BiTaO4 (P2/c, monoclinic) was studied in r2SCAN+rVV10, where its formation energy equals -2.45 eV per atom.

PaB12 (Fm-3m, cubic) (compare: mixture) was studied in LDA against the same mixture, where its energy in LDA above the mixture of its competing phases equals -59 meV per atom.

Lu2Mn3O6 (P-1) (double counting: following, kelvin: 600) was studied in PBEsol+DMFT at 600 K, paramagnetic, where its gap of the paramagnet by DMFT equals 3.5 eV, its paramagnet's largest lasting local moment along one axis by DMFT equals 4.8 μB and its largest instantaneous local moment along one axis by DMFT equals 4.85 μB.

YInN2 (P4/nmm) was studied in HSE03, where its computed smallest direct gap equals 1.641 eV.

Within GGA-PBE, UTc2Al (Fm-3m, cubic) is found to have a formation energy of -0.21 eV per atom.

TlBAs2 (I-42d, tetragonal) was studied in r²SCAN, where its volume equals 20.4 Å³ per atom.

antifluorite K2Se (Fm-3m) (at 2 GPa) was studied in GGA-PBE, where its volume equals 35.1 Å³ per atom. Experiment gives K2Se (Fm-3m) at ambient pressure a volume of 37.69 Å³/atom (diffraction).

RbLiZnSe2 (P3m1, trigonal) was studied in r2SCAN+rVV10, where its density equals 4.28 g/cm³, its energy above competing phases equals 68 meV/atom and its cohesive energy equals 3.10 eV/atom.

RbK2FeF6 (Fm-3m) was studied in r2SCAN+U, where its formation energy equals -2.86 eV per atom.

Ag4V2O7 (R-3) was studied in r2SCAN+rVV10, where its density equals 4.14 g/cm³, its energy above competing phases equals 240 meV/atom and its cohesive energy equals 4.54 eV/atom.

CaAgSb (Pnma, orthorhombic) was studied in r2SCAN+rVV10, where its computed band gap equals 0.13 eV.

Within HSE, AcCoO3 (Imma, orthorhombic) is found to have a computed least direct gap of 2.31 eV and a density of 9.39 g/cm³.